Measured properties

formula & method & cell volume [Å³] \\
\hline
LaIn3 (Pm-3m, Z = 1) & experiment & 106 \\
U2N3 (hexagonal, P-3m1, Z = 1) & experiment & 68.75 \\
SmBi (NaCl type, Fm-3m, Z = 4) & experiment & 257.5 \\
TiOs (Pm-3m, 2 atoms per cell, diffraction) & experiment & 28.93 \\
Fe3O4 (Fd-3m, Z = 8, diffraction) & experiment & 591.6 \\
Ti2Ni (Fd-3m, Z = 32, diffraction) & experiment & 1434 \\
GaFeO3 (alloy, R3c, hexagonal axes, 30 atoms per cell, neutron powder diffraction) & experiment & 296.4 \\
MgSe (hexagonal, P63mc, Z = 2) & experiment & 100 \\